- spinel zinc thiochromite: DFT-r2SCAN valence-band effective DOS at 300 K 7.6e+20 cm⁻³, ΔE to next VB (same spin) 0.00 eV, absolute energy difference between the majority- and minority-spin VBMs 0.14 eV
- MgGaAlTeSe3 [P1], holes in the valence band: HSE06+SOC Seebeck coefficient α for a doping density of 1e+18/cm³ at 900 K 754 μV/K, Seebeck coefficient α for a doping density of 1e+19/cm³ at 900 K 555 μV/K, Seebeck coefficient α for a doping density of 1e+20/cm³ at 900 K 358 μV/K, Seebeck coefficient α for a doping density of 1e+21/cm³ at 900 K 168 μV/K
- YbNi2As2 [I4/mmm], +2% biaxial strain in the (100) plane: rSCAN DOS within ~0.2 eV of EF 0.506 states/eV per atom
- InNF [C2/m]: DFT-HSE06 calculated energy gap 2.22 eV
- amorphous Si-Ti-Te-O (cation ratio Si:Ti:Te = 35:7:58): r²SCAN+rVV10 (remark: a learned potential made the glass) mean Born effective charge of oxygen -2.02 e, mean Born effective charge of silicon 3.72 e, mean Born effective charge of tellurium 4.20 e, mean Born effective charge of titanium 4.49 e
- rhombohedral Bi2Te3(0001) with a cubic TbHg(111) overlayer: r²SCAN+rVV10 (remark: this method failed a lab check: work of separation) interface separation energy 2.18 J/m2
- V2Ni13(100) [P-1], 8.5 Å film: HISS calculated energy gap 0.00 eV
- ScZrAl [I4mm]: DFT-r2SCAN scandium 3d occupation number per atom 1.8, centre of gravity of the occupied Sc 3d states with respect to the Fermi energy -1.29 eV, zirconium 4d occupation number per atom 3.2, centre of gravity of the occupied Zr 4d states with respect to the Fermi energy -1.48 eV, aluminum 3p occupation number per atom 2.4, centre of gravity of the occupied Al 3p states with respect to the Fermi energy -2.55 eV
- HfWCr [Imma]: DFT-r2SCAN (remark: metallic, and in good metals electrons carry most of the heat) Pugh ratio (K/G) 2.02, vl 4.55 km/s, shear-wave speed cs 2.49 km/s, average acoustic velocity 2.77 km/s, Debye temperature 324 K, minimum lattice thermal conductivity 0.81 W/m-K
- U2RuC2 [I4/mmm]: DFT-r2SCAN formation enthalpy -0.33 eV per atom
- GeP [P-3m1]: r²SCAN+rVV10 real part of the dielectric function at 633 nm 16, imaginary dielectric function ε2(633 nm) 4.6
- β-Ga2O3–β-(Al0.75In0.25)2O3 heterointerface, pseudomorphic on β-Ga2O3(010): a dielectric-dependent hybrid+SOC conduction band offset (β-(Al0.75In0.25)2O3 relative to β-Ga2O3) 0.812 eV, calculated band gap Eg of β-Ga2O3 5.041 eV, calculated band gap Eg of β-(Al0.75In0.25)2O3 6.079 eV
- K2LiTa6O12(PO4)3 [P1]: DFT-r2SCAN mean K Bader volume 22.8 Å3, mean Li Bader volume 3.8 Å3, mean Ta Bader volume 9.1 Å3, mean P Bader volume 2.8 Å3, mean O Bader volume 16.1 Å3
- La2MgMnSe5 [Cmc2_1]: DFT-r2SCAN mean La Bader volume 21.8 Å3, mean Mg Bader volume 6.2 Å3, mean Mn Bader volume 13.5 Å3, mean Se Bader volume 31.9 Å3
- TbGa6 [P4/nbm]: DFT-r2SCAN width of the hyperbolic frequency range 0.00 eV, average imaginary part of the interband relative permittivity (800–2500 nm) 41
- Sr2PtGa [R3m], (0001) surface: the study of adsorption in the RPA (on RPBE's orbitals and structures) RPA energy of atop CO relative to its most stable non-atop site 0.20 eV
- α-quartz germania [P3_121], defect pair of a phosphorus-on-germanium substitution and the oxygen vacancy: PBE0 association energy (positive = bound) for P_{Ge}^+ + V_{O}^0 → (P_{Ge}–V_{O})^+ -1.04 eV
- CrFe2B4 [Immm]: DFT-r2SCAN Cr 3d contribution to N(EF) in states per eV per Cr atom 0.65, Fe 3d contribution to N(EF) in states per eV per Fe atom 0.55, B 2p contribution to N(EF) in states per eV per B atom 0.057
- HfZr4TiSi4 [P4/m], (100) surface, ending in half a plane of Hf over Si: DFT-r2SCAN WF 3.64 eV
- δ-MoN [P63mc]: revPBE bulk modulus B 320 GPa [experiment: bulk modulus 335 GPa (hexagonal delta, powder, synchrotron XRD in diamond-anvil cell)]
- Hg3SiO2F6 [P-3m1]: r²SCAN+rVV10 EFG Vzz (Si) 0.23 ×10²¹ V/m², EFG asymmetry (Si) 0.00, EFG Vzz (O) -10.0 ×10²¹ V/m², EFG asymmetry (O) 0.00, O quadrupolar coupling constant CQ (absolute value) 6.20 MHz, position of the highest-frequency peak in the oxygen NQR spectrum 1.86 MHz
- Mn2HfTe4 [C2/m]: DFT-r2SCAN Néel temperature TN 148 K, mean-field estimate of the ordering temperature 262 K, paramagnetic Curie temperature θp -380 K, magnon bandwidth W 28 meV, maximum magnon velocity 15 km/s
- Hg2Os2O7 [Fd-3m]: DFT-r2SCAN calculated SOC-corrected band gap 0.00 eV
- AgSnCl3 [P1]: DFT-PBEsol (remark: doubtful) hole eff. mass (directional harmonic avg.) 1.274 mₑ